Simulation summary

1. Ti6SnSb [Amm2]: r²SCAN electric field gradient Vzz at Sn 2.87 ×10²¹ V/m², asymmetry parameter η of the Sn EFG tensor 0.67, electric field gradient Vzz at Sb 3.67 ×10²¹ V/m², asymmetry parameter η of the Sb EFG tensor 0.55, modulus of the antimony nuclear quadrupole coupling e²Qq/h 48.2 MHz, Sb NQR frequency ν_NQR (highest line) 13.7 MHz
2. Cu2LaO4 [I41/a, no. 88]: r²SCAN root mean square atomic displacement (La, ∥ c, 298 K) 0.065 angstrom, rms displacement of La perpendicular to c at 298 K 0.073 angstrom, root mean square atomic displacement (Cu, ∥ c, 298 K) 0.060 angstrom, rms displacement of Cu perpendicular to c at 298 K 0.075 angstrom, root mean square atomic displacement (O, ∥ c, 298 K) 0.071 angstrom, rms displacement of O perpendicular to c at 298 K 0.088 angstrom
3. Ga2Ba3N4 [Pnna, no. 52]: r²SCAN me* (DOS) 0.43 m₀, conduction-band effective DOS at 300 K 7e+18 cm⁻³, gap to the next-higher conduction band 0.48 eV, hole effective mass 2.8 m₀, valence band DOS mass 5.2 m₀, 300 K effective density of valence-band states NV 3e+20 cm⁻³
4. Zn4HgS4Se (100) surface [Imm2, no. 44], film thickness 7.8 Å: r²SCAN surface electron affinity χ 4.05 eV
5. Nb2O5 (niobium pentoxide) [C2/m, no. 12]: PET-OMAD-S (machine-learned potential) (remark: doubtful: a label or description may not fit the structure that was computed) mean atomic volume 17.9 Å³ per atom; vs experimental value: Nb2O5 (C2/c): volume = 11.91 Å³/atom (diffraction)
6. Cu2As4S3Cl2 [P21/m, no. 11]: HSE06 calculated lowest direct bandgap 2.63 eV, calculated Eg^SOC 2.58 eV
7. U2O2Te [I4/mmm, no. 139]: PBEsol+U maximum local spin moment 2.156 Bohr magnetons
8. C16H48Ge4Al2P2 [P-1, no. 2]: evGW0@r²SCAN calculated direct gap Eg,dir 6.628 eV